First-principles data

| Crystal | Space group | System | Method | Remark | Result | lab value |
|---|---|---|---|---|---|---|
| rhombohedral MgCa$_{2}$Li$_{6}$O$_{6}$ | R-3 | - | r²SCAN | - | conduction-band effective mass 0.56 m_0 | - |
| Rh2O3(II)-type In$_{2}$O$_{3}$ | - | shear strain of +2.25% between the [010] and [100] directions | BLYP | - | conduction-band effective mass 0.12 m_0 | unstrained In2O3 (cubic, Ia-3): electron mass = 0.3 m_e |
| tetragonal ordered Cd$_{0.5}$Zn$_{0.5}$SiAs$_{2}$ | I-42m | - | r2SCAN+rVV10 | - | formation energy from the elements -0.15 eV/atom | - |
| tetragonal TlCsPo$_{2}$ | I4/mcm | - | HSE06 | - | HSE06 bulk modulus 12 GPa; modulus of rigidity from HSE06 6 GPa; Young's modulus E from the HSE06 hybrid functional 15 GPa | - |
| delafossite ScCuO$_{2}$ | R-3m | - | HSE06 | - | calculated energy gap 3.60 eV | optical gap = 3.88 eV (3-layer polytype, powder, UV-vis absorption spectra) |
| Sc2Mo3O12 | Pbcn | - | r²SCAN | without LO-TO splitting | highest optical phonon frequency at Γ 1007 cm-1 | - |
| hexagonal GaAu$_{2}$Mg | P6$_{3}$/mmc | - | GGA-PBE | - | density 10.81 g/cm³; ΔE vs. competing phases -10 meV atom⁻¹; cohesive energy E$_{c}$ 2.99 eV/atom; density of states at the Fermi energy 0.23 per eV per atom | - |
| cubic K$_{2}$Te | Fm-3m | - | GGA-PBEsol | - | lowest Γ-point phonon frequency excluding acoustic modes (imaginary reported as negative) 106.5 cm-1 | - |
| orthorhombic InBr | Cmcm | - | GW (G₀W₀@PBE) | - | calculated E$_{g}$ (direct) 1.689 eV | smallest direct gap = 2.33 eV (2 K, polarised reflection) |
| orthorhombic Ba$_{3}$O$_{2}$Cl$_{2}$ | Pnma | - | r2SCAN+rVV10 | - | density 4.06 g/cm³; cohesive energy E$_{c}$ 5.00 eV/atom | - |
| rock salt TiN | Fm-3m | - | GGA-PBE | - | formation energy from the elements -1.81 eV/atom | formation enthalpy = -338.1 kJ/mol (cubic, 298 K) |
| orthorhombic Hf$_{2}$N$_{2}$Se | Immm | - | r²SCAN | - | ε$_{inf}$ 7.47; wavenumber of the lowest optical phonon at the Γ point 55 cm-1; highest Γ-point phonon frequency including LO–TO splitting 713 cm-1; mean polar phonon frequency 146 cm-1 | - |